Computed values

Ti2ZrSc3N6 (space group C2/m); r²SCAN; density of states at the Fermi energy: 0.31 per eV per atom
AuCuS4Cl2 (space group C2); vdW-DF3-opt2; hole conductivity effective mass (directional harmonic mean): 1.558 m_e; frequency of the highest optical mode at Γ in the computed cell: 621.2 cm^-1; mixing energy relative to AuS2Cl and CuS2Cl in the C2221 structure: 2.857 meV per atom
MgS (space group P42/mnm); r²SCAN with spin–orbit coupling; spin splitting of the valence band: 0.00 meV; spin-splitting coefficient α_VB: 0.00 eV Å; conduction-band spin splitting: 0.00 meV; conduction band spin splitting parameter α_c: 0.00 eV Å
V2GdPmO8 (space group I-4m2); r²SCAN; Gd site magnetic moment without the 4f moments on Pm: 6.89 μ_B
MgGa2Se4 (space group R3m); HSE06; computed lowest direct band-gap energy E_dir: 0.584 eV; vs experimental value: MgGa2Se4 (defect chalcopyrite-like, tetragonal, I-4): band gap 2.96 eV (powder, 300 K, UV-Vis-NIR diffuse reflectance)
IBr (space group P21/c); HSE06+D3(BJ) (remark: doubtful: it relaxed to a cell whose proportions differ from the given one's by over 8%); lowest Γ-point phonon frequency excluding acoustic modes (imaginary reported as negative): 18.68 cm^-1
K4MgS3 (space group C2/m); HSE06; magnetic moment per atom: 0.00 μB per atom
Cd4TeSe3 (space group P-43m), (100) surface, ending in half a plane of Cd over 2 Se, from the bulk band edges; r²SCAN+rVV10; surface electron affinity (EA): 4.68 eV
ZrOTe (space group P4/nmm), Te_i, in the growth that favours it most; r²SCAN+rVV10 with HSE06 band edges; energy of formation for net charge +1 with the electron chemical potential at the VBM: 1.11 eV; energy of formation for net charge 0 with the electron chemical potential at the VBM: 2.36 eV
Ru2CaSiAs (space group I4mm); r²SCAN; average QTAIM atomic volume of Ca: 13.1 Å³; average QTAIM atomic volume of Ru: 19.6 Å³; average QTAIM atomic volume of Si: 14.3 Å³; average QTAIM atomic volume of As: 19.9 Å³
Gd2(C3H2O6)3·6H2O (space group R32); r²SCAN+rVV10; m* of holes parallel to the (001) plane: 4.8 m_e; hole eff. mass (c direction): 2.2 m_e
PbLi3KO4 (space group P-1); r²SCAN shifted to the HSE06 gap; threshold energy for direct absorption of 1 per micrometer: 3.16 eV; computed blueshift of the absorption onset from the bandgap: 0.16 eV; threshold energy for direct absorption of 10 per micrometer: 3.63 eV; optical absorption coefficient for vertical transitions at a wavelength of 589 nm: 0.00 per μm; ideal solar cell efficiency η (thickness L = 0.5 μm, direct absorption): 3.0 %